DFT results

| Crystal | Symmetry | Case | Theory | Remark | Result | experiment |
|---|---|---|---|---|---|---|
| Ag1 Hg1 Sb1 Se2 | P21/m | free carriers (electrons) | r2SCAN + spin-orbit coupling | The undoped crystal's own electrons and holes change the coefficient by 10 μV/K or more up to 10¹⁸ per cm³ at 300 K, up to 10¹⁹ at 600 K and up to 10²⁰ at 900 K, and the second set's often at heavier doping and lower temperature too. Those values hang on the gap, and on giving electrons and holes the same relaxation time. r2SCAN usually makes a gap too narrow. HSE06 gives these bands a gap of 0.33 eV | Seebeck coefficient at 600 K (doping 1e+18 per cm³) -104 μV/K; Seebeck coefficient at 600 K (doping 1e+19 per cm³) -272 μV/K; Seebeck coefficient at 600 K (doping 1e+20 per cm³) -290 μV/K; Seebeck coefficient at 600 K (doping 1e+21 per cm³) -100 μV/K | - |
| MgIr2Si | Fm-3m | - | r²SCAN | - | unscreened plasma energy of free electrons 4.04 eV; lowest plasmon 21.25 eV; sunlight absorbed by an opaque piece 49 %; daylight through a 10 nm film 30 %; mean interband ε2 from 800 to 2500 nm 26 | - |
| Al3 P5 Sb2 | I-4m2 | pressurized to 3 GPa | HSE06 | - | density of states within about 0.2 eV of the Fermi level 0.121 states/eV per atom | - |
| Au3 Pd4 V2 | Immm | double counting: fixed, bands: pbesol, kelvin: 600 | PBEsol+DMFT at 600 K with a fixed double counting | - | magnetic ions' share of the states at the poorer edge of the gap by DMFT, taken as 0 if there is no gap or a wide band sets it 0.00 % | - |
| InTe-I | - | - | r2SCAN+rVV10 | - | states at the Fermi level per eV per atom of its element (In 5s) 0.016; states at the Fermi level per eV per atom of its element (In 5p) 0.014; states at the Fermi level per eV per atom of its element (Te 5s) 0.003; states at the Fermi level per eV per atom of its element (Te 5p) 0.014 | - |
| S2 Sc1 Sm1 | R-3m | - | r²SCAN | - | formation energy -2.19 eV per atom | - |
| Bi1 Eu2 Na3 S6 | C2/m | - | r2SCAN+SOC | - | density of states within about 0.4 eV of the Fermi level 0.529 states/eV per atom; largest spin moment on one atom 6.096 μB; largest orbital moment on one atom, in size 0.416 μB | - |
| Cu1 F6 Zr1 | P-1 | - | r²SCAN | - | formation energy -3.19 eV per atom | - |
| N1 O3 Tl1 | R3m | - | PBEsol | - | shear modulus (Hill average) 5.03 GPa; Young's modulus (Hill average) 13.78 GPa; elastic constant C11 38.95 GPa; elastic constant C12 20.63 GPa; elastic constant C13 15.16 GPa | - |
| Ba1 Cu3 In1 S4 | Ama2 | free carriers (electrons) | HSE06 + spin-orbit coupling | - | Seebeck coefficient at 900 K (doping 1e+18 per cm³) -472 μV/K; Seebeck coefficient at 900 K (doping 1e+19 per cm³) -278 μV/K; Seebeck coefficient at 900 K (doping 1e+20 per cm³) -113 μV/K | - |
| K1 O2 Sn1 | P-1 | - | r²SCAN | - | energy above hull 26 meV/atom; cohesive energy 4.16 eV/atom; density 4.49 g/cm³; formation energy with spin-orbit coupling -1.706 eV/atom | - |
| Au2 Ge2 Sc1 Y1 | P3m1 | biaxially strained by -0.8% in the (0001) plane | PBEsol | - | lowest optical phonon at the zone centre (negative if imaginary) 71.33 cm⁻¹ | - |
| Pr1 Rb1 Te4 | P4/nbm | - | r2SCAN+rVV10 | - | volume 36.8 Å³ per atom | volume = 36.39 Å³/atom (diffraction) |
| Cl2 S2 Yb1 | P-1 | - | r2SCAN+rVV10 | - | formation energy -1.59 eV per atom | - |
| BaSiN2 | Cmce | P on Si's site | HSE06 | - | transition level above valence band (+1/-1) 3.31 eV; transition level below conduction band (+1/-1) 0.81 eV | - |
| Bi1 Li2 Lu1 Te4 | P2/m | - | BEEF-vdW | - | formation energy -0.87 eV per atom | - |